First-principles data

When vaterite CaCO₃ (C2/c) is calculated with r²SCAN (remark: has imaginary modes; without LO-TO splitting), the maximum zone-center phonon frequency (no LO-TO splitting) is 1573 cm^-1. When CaCO3 (Pnma) is measured, the highest zone-centre phonon is 1575 cm⁻¹ (298 K, Raman spectroscopy).